First-principles data

When FeIr5Al4 (space group P4/mmm) is calculated with r2SCAN meta-GGA, the volume per atom is 13.4 Å³/atom.

When orthorhombic GdBiF₆ (space group Amm2, #38) is calculated with r2SCAN meta-GGA, the magnitude of m_s(Gd) with SOC is 6.86 Bohr magnetons and the net spin moment μ_S from a spin-orbit calculation is 6.97 μB per formula unit.

When the (103) surface of La4Sn2O (space group I4/mmm) (ending in half a plane of La over La and Sn) is calculated with r2SCAN meta-GGA, the isotropic surface stress f (tensile positive) is 0.6 N/m.

When RuPt3 (space group P4/mmm) is calculated with MS-B86bl, the calculated band-gap energy is 0.00 eV.

When monoclinic AsSe₂ (space group C2/m, #12) is calculated with r2SCAN+D4, the interlayer slip barrier per unit area is 2.57 meV Å⁻² and the sliding energy barrier (higher value if there are two interlayer gaps) is 2.57 meV Å⁻².

We ran r2SCAN meta-GGA on Y5B2 (space group Cmmm) and found that its formation energy from the elements is -0.24 eV per atom.

We ran r2SCAN+rVV10 on I41md TaAs(001) on Ccce AuSn4(001) and found that its shortest nearest-neighbor distance across the interface is 2.82 Å.

We ran r2SCAN meta-GGA on orthorhombic Ag₂O₃ (space group Fdd2, #43) and found that its density is 7.00 g/cm^3, its decomposition energy ΔE_d (compound minus competing phases) is 86 meV per atom and its cohesive energy per atom is 2.90 eV per atom. As measured, Ag2O3 (Fdd2) has a density of 7.084 g/cm³.

When monoclinic C₁₆H₁₉BrN₂O₂ (space group P2₁, #4) is calculated with HSE06 hybrid DFT, the calculated band-gap energy is 4.19 eV.

We ran r2SCAN meta-GGA on orthorhombic Hf₃NiRh₂InAl₂ (space group Amm2, #38) and found that its absorptive part of the interband relative permittivity at 3 eV is 17 and its absorptive part of the interband relative permittivity at 5 eV is 11.

When BaMg4Ge3 (space group P4/mmm) is calculated with r2SCAN meta-GGA (remark: without LO-TO splitting), the highest phonon wavenumber at q = 0 (without LO–TO splitting) is 306 cm⁻¹.

When beta-MnO2 (space group P42/mnm) is calculated with HSE06 hybrid DFT, the highest Mn on-site moment magnitude within atom-centered spheres is 2.56 Bohr magnetons. When it is measured, the ordered moment is 2.34 μB (for Mn).

We ran r2SCAN+rVV10 on Tl3ZrSb3S8 (space group R-3m) and found that its distance between the nearest zirconium and sulfur atoms is 2.60 Å, its distance between the nearest antimony and sulfur atoms is 2.73 Å and its distance between the nearest thallium and sulfur atoms is 3.13 Å.

When monoclinic HgC₄N₂H₄Cl₂ (space group C2/m, #12) is calculated with r2SCAN+rVV10, the single-layer electron affinity is 3.79 eV, the layer thickness d (between outermost atomic centres) is 3.81 Å, the bulk interlayer spacing is 5.83 Å and the min. interlayer contact length is 2.65 Å.

We ran r2SCAN+rVV10 on monoclinic C₁₆H₆N₄O₄ (space group P2₁, #4) and found that its 2p-projected electron count per N site in the occupied bands is 2.6 and its barycentre of the filled part of the N 2p band referenced to the valence band edge E_v is -4.71 eV.

When orthorhombic ScZr₃Fe (space group Pnma, #62) is calculated with r2SCAN meta-GGA, the distance between the nearest zirconium and iron atoms is 2.59 Å, the distance between the nearest scandium and iron atoms is 2.67 Å and the distance between the nearest scandium and zirconium atoms is 3.12 Å.

We ran r2SCAN+rVV10 on monoclinic Rb₃AgPu₂S₆ (space group C2/m, #12) and found that its a-axis electron effective mass is 6.7 m_e.

When monoclinic Na₃LiNiTeO₆ (space group C2, #5) is calculated with r2SCAN+U, the formation energy from the elements is -1.73 eV per atom.

When monoclinic La₈Co₃Pd₂ (space group C2/m, #12) is calculated with r2SCAN meta-GGA, the 5d-projected electron count per La site in the occupied bands is 2.1, the occupied La 5d band center relative to the Fermi level is -1.70 eV, the 4f-projected electron count per La site in the occupied bands is 0.2, the occupied La 4f band center relative to the Fermi level is -1.57 eV, the 3d-projected electron count per Co site in the occupied bands is 8.0 and the occupied Co 3d band center relative to the Fermi level is -1.65 eV.

We ran r2SCAN meta-GGA on TaAs2 (space group C2/m) and found that its solar-weighted absorptance of an optically thick sample is 53 %, its daylight transmission at 10 nm thickness is 22 %, its width of the hyperbolic frequency range is 0.00 eV and its average imaginary part of the interband relative permittivity (800–2500 nm) is 15.

We ran r2SCAN meta-GGA on tetragonal CuZn₆Ga (space group P4/mmm, #123) and found that its 3d-projected local density of states at the Fermi level per eV per copper atom is 0.096, its 3d-projected local density of states at the Fermi level per eV per zinc atom is 0.010, its 4s-projected local density of states at the Fermi level per eV per gallium atom is 0.074 and its 4p-projected local density of states at the Fermi level per eV per gallium atom is 0.35.

When the monoclinic ZnMoO₂(101) surface (space group C2/m, #12) is calculated with r2SCAN meta-GGA, the specific surface energy is 0.69 J m⁻².

We ran r2SCAN+U on CrV5(PO4)6 (space group P1) and found that its zz component of the Cr electric-field-gradient tensor in its principal axis system is 1.09 ×10²¹ V/m², its η of the EFG at Cr is 0.44, its absolute value of the nuclear quadrupole coupling constant of chromium is 3.96 MHz and its highest ν_NQR(Cr) is 2.04 MHz.

We ran r2SCAN+rVV10 on AgHg2InTe4 (space group I-42m) (at 300 K) and found that its median heat-carrier MFP is 12 nm, its median group speed of heat-conducting phonon modes is 1.4 km/s and its median relaxation time of heat-carrying phonons is 8.7 ps.